Computed values

ordered Sc0.5In0.5N [R-3m, No. 166], +1.6% biaxial strain in the (0001) plane; r2SCAN; static dielectric constant 47.3
Ca2PI [R-3m, No. 166], -2.4% biaxial strain in the (11-20) plane; PBEsol; lowest zone-center optical phonon frequency (negative if imaginary) 76.43 cm⁻¹; Tr(κL)/3 at 300 K 3.007 W/m·K; in-plane (⊥ c) lattice thermal conductivity at 300 K 3.397 W/m·K; lattice contribution to the c-axis thermal conductivity at 300 K 2.228 W/m·K; directionally averaged lattice thermal conductivity at 300 K without isotope scattering 3.018 W/m·K
hexagonal diamond Si [P63/mmc], +1.5% uniaxial strain along [11-20]; r2SCAN; cell parameter a 3.833 Å; c 6.325 Å; ρ_calc 2.297 g/cc; average nearest-neighbor distance 2.352 Å; minimum first-shell coordination distance d_min of Si 2.352 Å; longest Si–neighbour distance in the first coordination sphere 2.371 Å [expt.: unstrained Si (Fd-3m): density 2.3 g/cm³ (bulk); unstrained Si (δ-Si, α-La type, P63/mmc): a = 3.8, c = 6.28 Å (decompressed from β-Si)]
TiSnS4 [I-4, No. 82]; PBEsol; ρ_calc 3.230 g/cc; average nearest-neighbor distance 2.288 Å; cell parameter a 5.466 Å; c 10.14 Å; mean bond length between the Ti site and its 4 nearest neighbours 2.263 Å
collapsed tetragonal CaFe2As2; vdW-DF; ΔHf -0.39 eV per atom
hexagonal La2O2S [P-3m1, No. 164]; PBEsol; average phonon linewidth-to-frequency ratio at 300 K from the Boltzmann transport equation with PBEsol 1.7 %; smallest principal value of the PBEsol BTE lattice thermal conductivity tensor at 300 K 8.74 W/m·K; κL,max/κL,min at 300 K from the PBEsol phonon BTE 1.39; phonon thermal conductivity κph in the best heat-conducting direction at 300 K (Boltzmann transport, PBEsol functional) 12.17 W/m·K; thermal-conductivity-weighted median phonon mean free path Λ50 at 300 K (Boltzmann transport, PBEsol) 73.7 nm; directionally averaged isotopically pure lattice thermal conductivity κ_lat at 300 K from the Boltzmann transport equation with the PBEsol functional 11.04 W/m·K
Na4EuTe3 [I4/mcm, No. 140]; PBE; ρ_calc 4.08 g/cc; formation energy ΔEcp relative to the most competing phases 140 meV atom⁻¹; cohesive energy Ec 2.68 eV per atom; total DOS at the Fermi energy 0.41 per eV per atom
DyGeBO5 [P31]; PBEsol (remark: 4f moments left out); net magnetization 0.00 μB per atom
Rb2OTe [P31m, No. 157]; r2SCAN; average volume per atom 32.0 Å³/atom
orthorhombic HgO; r2SCAN (remark: without LO-TO splitting); ω_max(Γ) 573 cm⁻¹
K2SrMgI4Br2 [Cmc21, No. 36]; HSE06; theoretical band gap 4.79 eV
Li2CuO2 [Immm]; r2SCAN+rVV10; largest atom-resolved magnetic moment 0.64 μ_B; saturation magnetic polarisation Js 0.00 T; energy change from FM to the most stable non-FM ordering -4 meV per magnetic atom [expt.: ordered moment 0.92 μB (for Cu, very low temperature), saturation moment per atom 0.198 μB (single crystal, in a saturating field, 1.45 K, pulsed-field magnetization to 60 T)]